Computed values

RhGeO4 (Cmmm, no. 65), ε_[010] = -1%, uniaxial by MACE-MPA-0 (machine-learned potential) → lowest optical phonon at the zone centre (negative if imaginary) 72.01 cm⁻¹
Ag2Li2SrP2 (R-3m) by MACE-MPA-0 (machine-learned potential) → lowest optical phonon at the zone centre (negative if imaginary) 66.24 cm⁻¹
NbRh2Zn (P4/mmm, no. 123) by HISS → lowest optical phonon at the zone centre (negative if imaginary) 102.1 cm⁻¹
LiSrP (P-6m2, no. 187), -1.2% isotropic strain within the (11-20) plane by DFT-HSE06 → lowest optical phonon at the zone centre (negative if imaginary) 140.6 cm⁻¹
ZrV2CuN (P4/mmm, no. 123), using the ZrTi2CuN cell parameters by PET-OMAD-S (machine-learned potential) → lowest optical phonon at the zone centre (negative if imaginary) 100.2 cm⁻¹
ZrVAl2 (P4/mmm) by DFT-PBEsol → lowest optical phonon at the zone centre (negative if imaginary) 109.7 cm⁻¹, resistivity from phonons at 300 K (in the basal plane) 27.18 μΩ cm, resistivity from phonons at 300 K (along c) 33.87 μΩ cm, electron-phonon coupling constant λ 0.726, electrons' mean free path at 300 K 4.711 nm
tetragonal FeSi2 by DFT-HSE06 → lowest optical phonon at the zone centre (negative if imaginary) 231.3 cm⁻¹
Nb4SiC2Sb (P-6m2, no. 187) by DFT-PBEsol → lowest optical phonon at the zone centre (negative if imaginary) 95.82 cm⁻¹, resistivity from phonons at 300 K (in the basal plane) 26.53 μΩ cm, resistivity from phonons at 300 K (along c) 30.82 μΩ cm, electron-phonon coupling constant λ 0.530, electrons' mean free path at 300 K 5.029 nm
CaLaNi4As4 (P4/mmm, no. 123) by DFT-HSE06 → lowest optical phonon at the zone centre (negative if imaginary) 48.49 cm⁻¹
Sr2Zn2Al (Immm, no. 71) by DFT-r2SCAN → lowest optical phonon at the zone centre (negative if imaginary) 82.77 cm⁻¹
Mo3AlC2 MAX phase by DFT-PBEsol → lowest optical phonon at the zone centre (negative if imaginary) 51.67 cm⁻¹
Cu2SnCl6 (R3, no. 146) by r²SCAN+D3(BJ) → lowest optical phonon at the zone centre (negative if imaginary) 65.06 cm⁻¹
AuCu4In (F-43m, no. 216) by PET-OMat-S (machine-learned potential) → lowest optical phonon at the zone centre (negative if imaginary) 52.79 cm⁻¹
Zn7S6Se (R3m, no. 160) by PET-OMAD-S+D3(BJ) (machine-learned potential) → lowest optical phonon at the zone centre (negative if imaginary) 33.32 cm⁻¹, mean lattice thermal conductivity at 300 K 21.46 W/(m K), lattice thermal conductivity across the c axis at 300 K 21.96 W/(m K), lattice thermal conductivity along the c axis at 300 K 20.46 W/(m K), mean lattice thermal conductivity at 300 K with a single isotope of each element 23.09 W/(m K)
CuAsTe3 (Cmc21, no. 36) by DFT-PBEsol → lowest optical phonon at the zone centre (negative if imaginary) 17.69 cm⁻¹
ZrSn2 (I4/mcm), on the lattice of NbSn2 by DFT-HSE06 → lowest optical phonon at the zone centre (negative if imaginary) 64.81 cm⁻¹
delafossite CuAlO2 (R-3m, no. 166), ε_[11-20] = -0.8%, uniaxial by r²SCAN+D4 → lowest optical phonon at the zone centre (negative if imaginary) 156.4 cm⁻¹, mean electronic relative permittivity 5.292, long-wavelength refractive index (mean over directions) 2.300 [experimental value: unstrained CuAlO2 (R-3m): electronic permittivity 5.1 (single crystal, in the basal plane, fit to refractive-index dispersion from interference fringes)]
zinc-blende AlAs (F-43m, no. 216), +1% isotropic strain within the (111) plane by DFT-PBEsol → lowest optical phonon at the zone centre (negative if imaginary) 346.3 cm⁻¹, mean electronic relative permittivity 9.651, long-wavelength refractive index (mean over directions) 3.107, birefringence (extraordinary less ordinary index) -0.021 [experimental value: unstrained AlAs (sphalerite, F-43m): electronic permittivity 8.16 (extrapolated to high frequency); unstrained AlAs (zincblende, F-43m): refractive index 3.178 (298 K, at band-gap photon energy)]
TiSiTaC3 (Imm2, no. 44) by DFT-PBEsol → lowest optical phonon at the zone centre (negative if imaginary) 111.1 cm⁻¹, electron-phonon coupling constant λ 0.666, electrons' mean free path at 300 K 5.206 nm
Sc2Se3 (Pnma, no. 62), +1.5% isotropic strain within the (001) plane by DFT-HSE06 → lowest optical phonon at the zone centre (negative if imaginary) 57.04 cm⁻¹
GaB3As2BiSb (Cm, no. 8) by DFT-PBEsol → lowest optical phonon at the zone centre (negative if imaginary) 42.73 cm⁻¹
CdCl2 (I-42d) by DFT-r2SCAN → lowest optical phonon at the zone centre (negative if imaginary) 43.41 cm⁻¹
α-CO, at p = 0.5 GPa by r²SCAN+D3(BJ) (remark: doubtful: two programs disagree under rVV10) → lowest optical phonon at the zone centre (negative if imaginary) 53.19 cm⁻¹
YCoIn2 (Cmcm, no. 63) by DFT-PBEsol → lowest optical phonon at the zone centre (negative if imaginary) 86.36 cm⁻¹